Calculated properties

formula & symmetry & system & functional & V/N [Å^3/atom] & measured \\
\hline
orthorhombic CrNiSi$_{2}$ & Pnnm & - & DFT (r2SCAN) & 12.2 & - \\
monoclinic KTlGeSe$_{2}$S & C2/m & - & r2SCAN+rVV10 & 29.0 & - \\
cubic Cs$_{2}$LiBiF$_{6}$ & Fm$\bar{3}$m & - & DFT (r2SCAN) & 17.6 & - \\
monoclinic CdSbO$_{2}$F & P2$_{1}$/m & - & rev-vdW-DF2 & 15.7 & - \\
Na2BO2(OH) & Pnma & - & DFT (r2SCAN) & 10.4 & volume 10.67 Å³/atom (diffraction) \\
monoclinic Ag$_{3}$AlGa$_{2}$O$_{6}$ & C2/m & - & MS1 & 11.8 & - \\
Li2CuVO4 & I-42m & - & r2SCAN+U & 10.7 & - \\
orthorhombic Sr$_{2}$HfTe$_{4}$ & Pbam & - & PET-OMAD-S (machine-learned potential) & 33.7 & - \\
orthorhombic SrAg$_{2}$SnS$_{4}$ & I222 & - & DFT (r2SCAN) & 24.0 & - \\
monoclinic MoAsO$_{4}$ & Cc & - & r2SCAN+U & 12.9 & - \\
tetragonal Ni$_{2}$VGe & P4/mmm & - & DFT (r2SCAN) & 12.1 & - \\
tetragonal Al$_{2}$SbTe & P4/mmm & - & DFT (r2SCAN) & 24.1 & - \\
tetragonal Pd$_{2}$Ge & I4/mmm & - & DFT (r2SCAN) & 16.4 & - \\
cubic HfZrIr$_{6}$B & F$\bar{4}$3m & -1.5% biaxial strain parallel to (001) & SevenNet-0 (machine-learned potential) & 14.7 & - \\
tetragonal InAl$_{2}$NP$_{2}$ & I$\bar{4}$m2 & - & DFT (r2SCAN) & 17.8 & - \\
orthorhombic NbPtSi & Pnma & - & HSE12 & 15.0 & volume 15.00 Å³/atom (diffraction) \\
tetragonal Yb$_{4}$As$_{2}$O & I4/mmm & - & DFT (r2SCAN) & 21.9 & - \\
rhombohedral Sr$_{2}$SeTe & R$\bar{3}$m & - & DFT (PBEsol) & 32.8 & - \\
Zr5Ga4 & P63/mcm & - & DFT (PBEsol) & 18.8 & - \\
cubic NaRbKAs & F$\bar{4}$3m & - & DFT (PBEsol) & 32.9 & - \\
Ga6NPSb4 & Pmm2 & - & PET-OMat-S (machine-learned potential) & 24.6 & - \\
orthorhombic SrRuNi & Imma & - & SevenNet-0 (machine-learned potential) & 18.5 & - \\
orthorhombic rubidium triiodide (RbI$_{3}$) & Pnma & - & PET-OMat-S (machine-learned potential) & 49.0 & - \\
cubic Ni$_{3}$Li & Pm$\bar{3}$m & - & DFT (PBEsol) & 10.4 & - \\